Computed values

r2SCAN+U run on Mn2FeTaO6 (space group #146) finished: modulus of rigidity = 76 GPa, modulus of elasticity = 200 GPa
PBEsol run on TmZnIn (space group #194) finished: electronic density of states near the Fermi level (within about 0.2 eV) = 3.358 states/eV per atom, spin polarization P close to the Fermi level = -86.18 %, largest local magnetic moment (spin contribution) = 1.297 Bohr magnetons
r2SCAN+rVV10 run on SrSn2Cl6·5H2O (space group #15) finished: electron effective mass m* = 3.00 m0
PBEsol run on YIr2P (space group #141) finished: compression modulus = 202 GPa
AM05 run on sillenite-type Bi12SiO20 finished: V/N = 16 Å³/atom; vs experiment: volume = 15.63 Å³/atom (diffraction)
r2SCAN+rVV10 run on Th(SO4)2·9H2O (space group #11) finished: 3p orbital population per S atom (occupied states) = 1.2, normalized first moment of the occupied S 3p projected density of states about the VBM = -5.73 eV, 2p orbital population per O atom (occupied states) = 4.9, normalized first moment of the occupied O 2p projected density of states about the VBM = -2.94 eV
PBEsol run on MgV4InN2 (space group P-6m2) finished: electronic density of states near the Fermi level (within about 0.2 eV) = 0.737 states/eV per atom, Hill shear modulus = 97.62 GPa, Young's modulus (Voigt–Reuss–Hill average) = 239.3 GPa, C11 = 287.4 GPa, C12 = 64.70 GPa, C13 = 85.73 GPa
r2SCAN run on LaY4Al5 (space group #123) (remark: metallic, and in good metals electrons carry most of the heat) finished: carrier thermal conductivity LσT at 300 K calculated with PBEsol = 19 W/m·K, Pugh's ratio B/G = 1.71, longitudinal speed of sound = 5.07 km s⁻¹, sound velocity v_T (shear mode) = 2.90 km s⁻¹, v_m = 3.23 km s⁻¹, θ_D = 332 K, minimum lattice thermal conductivity = 0.72 W/m·K
HSE06 run on MgCd2ZnSe4 (space group #111), Zn_Cd[0], supercell of 32 atoms finished: calculated largest eigenvalue gap in the neighborhood of the Fermi level = 2.102 eV, calculated energy gap between occupied and unoccupied states = 2.102 eV
HSE06 run on Li5TcO6 (space group C2/m) finished: calculated smallest direct band-gap energy E_g,dir = 2.70 eV, calculated band gap including spin-orbit coupling = 2.57 eV
r2SCAN+U run on V5W(PO4)6 (space group #1) finished: energy above the hull (EAH) = 33 meV atom⁻¹, density = 3.78 g/cm^3
r2SCAN with HSE06 band edges run on orthorhombic LaRhO3, Cl_O, position 8d, fractional coordinates 0.2, 0.55, 0.7, growth limit with the lowest E_form for this defect finished: defect formation energy of the +1 charge state for E_F at the valence band edge = 1.50 eV, defect formation energy of the 0 charge state for E_F at the valence band edge = 3.14 eV
r2SCAN+rVV10 with HSE06 band edges run on GeAsS (space group #52), v_S, under the most favorable growth conditions for the defect (remark: further charges may be stable) finished: defect formation energy at mid-gap = 1.30 eV
r2SCAN with HSE06 band edges run on ZnGa2Se4 (space group #111), Co_Zn (remark: further charges may be stable) finished: spectral width of the emission at T = 300 K (e⁻ capture, initial q = +1) = 0.27 eV
r2SCAN run on LaNbO4 (space group #13) finished: La RMS displacement per axis at 298 K = 0.067 Å, Nb RMS displacement per axis at 298 K = 0.064 Å, O RMS displacement per axis at 298 K = 0.086 Å
r2SCAN run on WCrMn (space group #74) finished: largest spin magnetic moment in an atom-centered sphere = 2.05 Bohr magnetons, relative energy of the lowest-lying non-altermagnetic spin structure (lowest altermagnet taken as zero) = -68 meV per magnetic atom